Computed values

RbTiCl4 in Cmcm / r2SCAN+rVV10 / net spin moment 0.00 μB per atom
L12 Pt3Sn, under an applied pressure of 6 GPa / PET-OMAD-S (machine-learned potential) (remark: without LO-TO splitting) / highest phonon wavenumber at q = 0 (without LO–TO splitting) 185 cm^-1
CeCu3Co4O12 in Im-3 / r2SCAN+U / net spin moment 0.03 μB per atom
KPdF3 in Pm-3m / HSE06 hybrid DFT / theoretical smallest direct gap 4.04 eV / density 4.25 g/cc; vs measured: KPdF3 (orthorhombic, GdFeO3 type, Pnma): density 4.4 g/cm³ (calculated from X-ray cell)
HfIBr in P2_1/m / HSEsol / atomic volume 29.9 A^3/atom
PbTiO3 in P4mm / HSE06 hybrid DFT / theoretical smallest direct gap 3.34 eV
Cs2GeO3 in Cmcm / r2SCAN, of the electrons alone, at long wavelengths / index of refraction 1.701 / n_max − n_min 0.045
TaCoNiAl in P4mm / SevenNet-0 (machine-learned potential) / frequency of the lowest Γ-point optical mode (negative values denote imaginary frequencies) 107.0 cm^-1
TiO2 in P2/m / r2SCAN meta-GGA / theoretical energy band gap 2.15 eV; vs measured: TiO2 (phase not stated): band gap 3.2 eV (bulk)
sanmartinite (ZnWO4) / r2SCAN meta-GGA / density 7.91 g/cc / E_compound − E_competing phases -54 meV per atom / cohesive energy (E_coh) 5.61 eV per atom; vs measured: density 7.872 g/cm³ (wolframite, 298 K, X-ray diffraction)
CaCdO2 in P4/mmm / PET-OMAD-S (machine-learned potential) / vt (polycrystal) 3.311 km/s / Debye temperature from elastic wave velocities 464.5 K
Bi2Te2S in R3m, ultrathin sheet, 1L / GGA-PBEsol / hole effective mass (harmonic mean over directions) 0.645 m_0
Rb2CrO4 in Pnma / r2SCAN meta-GGA / clamped-ion permittivity ε∞ computed with the r2SCAN functional 2.75
MgAl2O4 spinel in Fd-3m / WC / theoretical Eg (direct) 5.236 eV
W2RuAl5 in P4/mmm / DFT-LDA / electronic DOS in a window of about ±0.2 eV centered on the Fermi energy 0.562 states/eV per atom
Mg2AgGe in Fm-3m / r2SCAN, for the best-conducting or the mean polarisation / threshold energy for interband transitions to give ε″ = 1 (most conductive or averaged polarisation) 0.57 eV / energy of the first plasmon for the polarisation of highest conductivity or averaged over polarisations 12.60 eV
MgRh2Ge in I4/mmm / r2SCAN meta-GGA / density 9.05 g/cc / E_compound − E_competing phases 10 meV per atom / cohesive energy (E_coh) 4.75 eV per atom / DOS(EF) 0.34 per eV per atom
SiClF2 in P-1 / r2SCAN+rVV10 with independent particles and HSE06's gap, where absorption reaches 1 per μm (remark: by direct transitions alone, 0.02 eV above the indirect gap) / threshold energy hν for an absorption coefficient of 1 per micron 2.91 eV
HfNbB2 in R-3m / r2SCAN meta-GGA / mean ρ0 × λ over crystal directions 9.644 10⁻¹⁶ Ω m² / (ρλ)_ab 9.597 10⁻¹⁶ Ω m² / ρλ along the c-axis 9.739 10⁻¹⁶ Ω m² / isotropic Poisson ratio (VRH) 0.249 / aggregate compressional wave velocity VP 6.316 km/s / vt (polycrystal) 3.651 km/s
RbAu2As in Pnma / HSE06 hybrid DFT / theoretical smallest direct gap 2.04 eV
NbWAlC in P6_3mc / WC / atomic volume 13.8 A^3/atom
SrCu2SiSe4 in Ama2 / GGA-PBE / atomic volume 26.2 A^3/atom
HfCo6Be6 in C2/m / r2SCAN meta-GGA / density 7.40 g/cc / E_compound − E_competing phases 39 meV per atom / cohesive energy (E_coh) 4.60 eV per atom / DOS(EF) 0.63 per eV per atom
Al2GaN3 in Immm / GGA-PBEsol / theoretical energy band gap 2.63 eV; vs measured: Al2GaN3 (alloy, P63mc): band gap 4.87 eV (film, optical transmittance and reflectance)